Simulation summary

Compound, Space group, Case, Functional, Remark, Result, lab value
lanthanum molybdenum oxide (La2MoO6), "I4_1/acd, no. 142", mobile electrons, r2SCAN + SOC, -, Seebeck coefficient at 600 K (doping 1e+18 per cm³) -731 μV/K; Seebeck coefficient at 600 K (doping 1e+19 per cm³) -533 μV/K; Seebeck coefficient at 600 K (doping 1e+20 per cm³) -335 μV/K; Seebeck coefficient at 600 K (doping 1e+21 per cm³) -147 μV/K, -
BiInS2, R-3m, -, r2SCAN+rVV10, has imaginary modes; without LO-TO splitting, top optical phonon 339 cm-1, -
ScB4, P4/mbm, -, DFT (r2SCAN), -, root-mean-square Fermi velocity 5.78 10⁵ m/s; plasma frequency along a 2.77 eV; plasma frequency along b 2.77 eV; plasma frequency along c 4.08 eV, -
LaVSi, P4/nmm, -, DFT (r2SCAN), -, net moment 0.00 μB/atom, -
C5H4BrClCuN, "P2_1/c, no. 14", -, r2SCAN+rVV10, -, electron density of states mass 11 m_e; effective density of conduction states at 300 K 9.4e+20 per cm³; distance to the next conduction band 0.00 eV; hole mass 4.8 m_e; hole density of states mass 5.6 m_e; effective density of valence states at 300 K 3.3e+20 per cm³, -
Y3SbO3, "C2/m, no. 12", -, DFT (r2SCAN), -, rms displacement along one axis at 298 K (Y) 0.077 Å; rms displacement along one axis at 298 K (Sb) 0.083 Å; rms displacement along one axis at 298 K (O) 0.088 Å, -
lanthanum scandium rhodium antimonide (La2ScRh3Sb4), "P-4m2, no. 115", -, DFT (r2SCAN), -, states at the Fermi level per eV per atom of its element (La 5d) 0.40; states at the Fermi level per eV per atom of its element (La 4f) 0.095; states at the Fermi level per eV per atom of its element (Sc 3d) 0.77; states at the Fermi level per eV per atom of its element (Rh 4d) 0.48; states at the Fermi level per eV per atom of its element (Sb 5s) 0.031; states at the Fermi level per eV per atom of its element (Sb 5p) 0.22, -
Si5GeP6, "Cm, no. 8", -, HSE06+D3(BJ), -, hole mass (harmonic mean over directions) 0.303 m_e; highest zone-centre vibration of the computed cell 576.7 cm⁻¹; energy of mixing from SiP and GeP in the R-3m structure 1.726 meV/atom, -
HfTiZn4Al6 intermetallic, "I-42m, no. 121", -, PBEsol+DMFT, -, largest lasting moment of a d shell in the paramagnet 0.194 μB; largest instantaneous moment of a d shell 1.696 μB; mass enhancement of the quasiparticles 1.064, -
Ba6RhPdIn intermetallic, "P312, no. 149", -, DFT (r2SCAN), -, mean Bader charge (Ba) 0.96 e; mean Bader charge (Rh) -1.96 e; mean Bader charge (Pd) -1.66 e; mean Bader charge (In) -2.15 e, -
silver cobalt boride (AgCoB), "P4/nmm, no. 129", -, hybrid DFT (HSE06), doubtful: it includes the strain energy of another functional's geometry, energy of formation 0.29 eV/atom, -
La5AcN6, C2/m, -, r2SCAN shifted to the HSE06 gap, -, refractive index at long wavelengths 3.09; electronic permittivity 9.58; refractive index at 589 nm 2.64; birefringence at long wavelengths 0.014; birefringence at 589 nm 0.011; onset of direct absorption at 1 per μm 0.94 eV, -
Cd5Se3Te2, "Imm2, no. 44", ε_biax = -1.6% in the (010) plane, HLE17, -, calculated band gap 1.22 eV, "CdSe0.6Te0.4 (hexagonal, P63mc): band gap 1.55 eV (film, optical absorption)"
C9H7FeO4, "P-1, no. 2", -, r2SCAN+rVV10, -, "electrons per atom (filled shells, Fe 3d) 6.8; band centre from the valence band top (filled shells, Fe 3d) -1.88 eV; electrons per atom (filled shells, H 1s) 0.7; band centre from the valence band top (filled shells, H 1s) -6.72 eV; electrons per atom (filled shells, C 2p) 2.6; band centre from the valence band top (filled shells, C 2p) -5.94 eV", -
cadmium zinc selenide (CdZn6Se7), "R3m, no. 160", ε_biax = +0.75% in the (0001) plane, hybrid DFT (HSE06), -, strain normal to the (0001) plane -0.476 %, -
Cr3CAs, "Cmcm, no. 63", -, DFT (r2SCAN), -, bulk modulus 111 GPa, -
Hf3Co2Zn3 intermetallic, "P-62m, no. 189", "(10-10) face, 5.8 Å thin film", hybrid DFT (HSE06), doubtful: it includes the strain energy of another functional's geometry, surface energy 2.23 J/m2, -
barium manganese tungsten oxide (BaMnWO6), "P312, no. 149", -, hybrid DFT (HSE06), -, energy of formation -2.30 eV/atom, -
ScMo(BO3)2, "R-3, no. 148", -, hybrid DFT (HSE06), -, volume 10.0 Å³/atom, -
yttrium tantalum nitride (YTaN), "Cmcm, no. 63", -, DFT (r2SCAN), -, energy of formation -1.13 eV/atom, -
La2Au3InGe4, P-4m2, -, DFT (r2SCAN), -, density 9.70 g/cm³, -
cesium copper bromide (Cs3CuBr5), "I422, no. 97", -, r2SCAN+U+rVV10, -, energy above hull 17 meV/atom; density 4.21 g/cm³, -
a-Sb25Te21Se54 (at.%), -, -, r2SCAN+rVV10, a learned potential made the glass; this method failed its lab check; its conductivities tend to be low, Allen-Feldman thermal conductivity at 300 K 0.170 W/(m K); thermal diffusivity at 300 K 0.133 mm²/s, -
MnAg7 intermetallic, "Fm-3m, no. 225", -, DFT (r2SCAN), -, volume 17.2 Å³/atom, -